DFT results

1. cubic FeSi(100) covered by trigonal HfSe₂(0001): r2SCAN+rVV10 with HSE06 band edges valence-band edge of HfSe₂ above that of FeSi 0.0853 eV, conduction-band edge of HfSe₂ above that of FeSi -0.371 eV
2. Hf₄AuGaC₂ in P6̄m2: r2SCAN meta-GGA bulk resistivity times mean free path along the axis where the product is largest 33.3 ×10⁻¹⁶ Ω m²
3. Pd4BiAs in C2/c: r2SCAN meta-GGA calculated electronic band gap E_g with SOC included 0.00 eV
4. CoSnS in P21/c, at 600 K: r2SCAN meta-GGA lattice thermal conductivity κ_L in the a direction 6.0 W/m·K, b-direction phonon thermal conductivity k_ph 5.6 W/m·K, κ_lat (c axis) 6.2 W/m·K
5. AgIn₄F₁₂ in I4/mmm: r2SCAN meta-GGA density of states at the Fermi level 0.075 per eV per atom
6. KNaF2 in R-3m: r2SCAN meta-GGA electron effective mass in the ab plane 0.55 m₀, electron m* (∥ c) 0.59 m₀
7. Cs₃PaU₂Te₆ in C2/m: r2SCAN+rVV10 absolute value of the spin moment μ_S at the Pa site (SOC included) 1.28 μ_B, absolute value of the spin moment μ_S at the U site (SOC included) 2.65 μ_B
8. Mg₃In₃Sn in P6₃/m: r2SCAN meta-GGA bulk resistivity times mean free path along the axis where the product is largest 13.5 ×10⁻¹⁶ Ω m²
9. Ba₂Ti₃Ru₄O₁₈ in P2₁/c: r2SCAN meta-GGA mean Bader atomic volume of barium 22.6 Å³, mean Bader atomic volume of titanium 6.9 Å³, mean Bader atomic volume of ruthenium 9.7 Å³, mean Bader atomic volume of oxygen 12.2 Å³
10. MnF3 in C2/c, at 300 K: r2SCAN+U median free path of the heat carriers 9.3 nm, thermal-conductivity-weighted median phonon group velocity 2.5 km s⁻¹, median lifetime of the phonons responsible for heat conduction 3.4 ps
11. HfIr₂Zn in Fm3̄m: r2SCAN meta-GGA mean Bader atomic volume of hafnium 11.3 Å³, mean Bader atomic volume of iridium 19.8 Å³, mean Bader atomic volume of zinc 10.6 Å³
12. Pm-3m NdHg(100) on Pnma Sb2S3(100): r2SCAN+rVV10 with HSE06 band edges (remark: this method failed a lab check: a barrier's change between two metals on one substrate; 4f levels left out) electron barrier height 0.59 eV, hole barrier height 1.19 eV
13. double perovskite NiMnIn₂O₆, (010)-oriented surface, O termination above O and InO: r2SCAN+U depth of empty surface states below the conduction band minimum 0.41 eV, azimuthally averaged tensile surface stress 1.2 N/m
14. UH12C8O6 in P-1: r2SCAN+rVV10 hull distance 107 meV atom⁻¹, crystal binding energy relative to isolated atoms 5.01 eV/atom, density ρ 3.07 g/cc, spin-orbit-corrected formation energy per atom -0.829 eV/atom
15. LuS in P6₃/mmc: DFT (PBEsol) mean atomic volume 19 A^3/atom [experiment: LuS (Fm-3m): volume 19.21 Å³/atom (diffraction)]
16. Ni₃Ir in Imm2: r2SCAN meta-GGA R at λ = 450 nm 68 %, R at λ = 550 nm 69 %, R at λ = 633 nm 71 %, R at λ = 650 nm 72 %
17. LaAuGe in P6₃mc: r2SCAN meta-GGA 11 component of the elastic stiffness tensor in Voigt notation 172 GPa, 12 component of the elastic stiffness tensor in Voigt notation 70.1 GPa, 13 component of the elastic stiffness tensor in Voigt notation 58.6 GPa, 33 component of the elastic stiffness tensor in Voigt notation 96.1 GPa, 44 component of the elastic stiffness tensor in Voigt notation 42.4 GPa
18. CaBiSe₃ in C2/m: TASK effective mass of electrons 0.33 m₀
19. Y₂CuSi₃ in Fmmm: r2SCAN meta-GGA bulk resistivity times mean free path along the axis where the product is largest 29.8 ×10⁻¹⁶ Ω m²
20. PPbF₇ in P1̄: r2SCAN+rVV10 bulk elastic modulus 42 GPa
21. hexagonal PtSn(101̄0) on trigonal Si₃N₄(101̄0): r2SCAN+rVV10 with HSE06 band edges (remark: this method failed a lab check: a barrier's change between two metals on one substrate) electron barrier height 4.13 eV, hole barrier height 2.02 eV
22. C₁₁H₇ClN₄O in P1̄: r2SCAN+rVV10 effective mass of electrons 6.40 m₀
23. cubic CrN(100) covered by tetragonal MgSiAs₂(001): r2SCAN+rVV10 with HSE06 band edges valence-band edge of MgSiAs₂ above that of CrN 0.55 eV, conduction-band edge of MgSiAs₂ above that of CrN 0.69 eV
24. Nb₂VRu₃ in Pmma: r2SCAN meta-GGA Fermi-level DOS projected onto Nb 4d orbitals (per eV per Nb atom) 0.86, Fermi-level DOS projected onto V 3d orbitals (per eV per V atom) 0.77, Fermi-level DOS projected onto Ru 4d orbitals (per eV per Ru atom) 0.41